Computed values

formula & space group & system & experiment & functional & remark & result \\
\hline
AuS$_{4}$Zr$_{2}$ & Fd$\bar{3}$m & - & - & DFT-r2SCAN & - & Au-5d N(E$_{F}$) per eV per Au atom 0.049; Zr-4d N(E$_{F}$) per eV per Zr atom 1.29; S-3p N(E$_{F}$) per eV per S atom 0.097 \\
Ir$_{9}$Sc$_{2}$Y & R$\bar{3}$m & - & - & DFT-r2SCAN & - & formation enthalpy -0.6 eV/atom \\
glassy La$_{18.18}$Si$_{18.18}$O$_{63.64}$ & - & vacant La site (Va$_\text{La}$) & - & DFT-HSE06 & this method missed its lab check; a learned potential made the glass; only 2 of 6 sites gave a value & standard deviation of the vertical -3 → -2 trap level above the valence band edge, taken over sites 0.14 eV \\
CoGaPdSc & F$\bar{4}$3m & - & - & r2SCAN+SOC & - & magnetic anisotropy energy density -0.61 MJ/m³; magnetocrystalline energy -0.22 meV per magnetic atom \\
K$_{2}$Se$_{3}$Zr & Cmcm & - & - & r2SCAN+rVV10 & - & convex hull distance ΔE$_{hull}$ 29 meV/atom; atomization energy per atom 4.22 eV/atom; theoretical density 3.54 g/cm^3 \\
MnSe$_{4}$V$_{2}$ & C2/m & - & - & DFT-r2SCAN & - & hole effective mass along [010] 1.4 mₑ; m$_{h}$* along [10$\bar{1}$] 2.8 mₑ; m$_{h}$ at 20° to the (001) plane normal 5.3 mₑ \\
InSc$_{2}$Te$_{6}$Tl$_{3}$ & C2/m & - & - & r2SCAN+rVV10 & - & cell volume per atom 32 Å³/atom \\
Pmc21 AlGaN2(100) on P-6m2 WC(11-20) & - & - & - & r2SCAN+rVV10 & this method missed its lab check & bulk static ε$_{r}$ of the film material along the surface normal 8.63; optical permittivity ε$_{opt}$ of the film material (bulk crystal, along the film normal) 4.74 \\
Mg5InSb4 & P-3m1 & - & - & MS2 & - & theoretical density 4.49 g/cm^3; density of states at the Fermi energy 0.24 per eV per atom \\
glassy 54.8SnO$_{2}$–14.3In$_{2}$O$_{3}$–26.2GeO$_{2}$–4.8Al$_{2}$O$_{3}$ (mol%) & - & - & - & r2SCAN+rVV10 & a learned potential made the glass & vibrational specific heat (harmonic, T = 500 K) 0.482 kJ/(kg K); vibrational specific heat (harmonic, T = 600 K) 0.499 kJ/(kg K) \\
AgLa$_{2}$Rh$_{4}$Sn$_{3}$ & P$\bar{4}$m2 & - & - & DFT-r2SCAN & - & closest Rh–Sn contact distance 2.60 angstrom; closest Rh–Ag contact distance 2.71 angstrom; closest La–Rh contact distance 3.29 angstrom \\
AsBa$_{2}$PZn & Pmmn & - & - & r2SCAN and r2SCAN+rVV10 & - & clamped-ion dielectric permittivity ε(∞) 9.43; ionic contribution to the dielectric constant 11.0; optical refractive index 3.07; n$_{max}$ − n$_{min}$ 0.504; reflectance R (hν < E$_{g}$) 0.259; electronic part of the polarisability (α$_{el}$) 26.0 Å³ per formula unit \\
pyrite-type SnO2 & Pa-3 & (111) surface, ending in 3 O over Sn4O2, from the bulk band edges & SnO2 (rutile, P42/mnm): surface ionisation energy = 8.5 eV & DFT-r2SCAN & - & VBM depth below vacuum 8.4 eV \\
Br$_{6}$FePo & P$\bar{1}$ & - & - & r2SCAN+U+rVV10 & - & m$_{e}$* (12° from [1$\bar{1}$$\bar{1}$]) 0.45 mₑ; m$_{e}$* (13° from [1$\bar{1}$1]) 2.5 mₑ; m$_{e}$* (4° from [110]) 8.8 mₑ \\
LaMgInTe4 & I-4 & - & - & r2SCAN+rVV10 & - & magnetization M 0.0 μB per atom \\
Au$_{4}$Mg$_{3}$Zn & P4/mmm & - & - & DFT-r2SCAN & - & D(E$_{F}$) with spin-orbit interaction 0.25 per eV per atom \\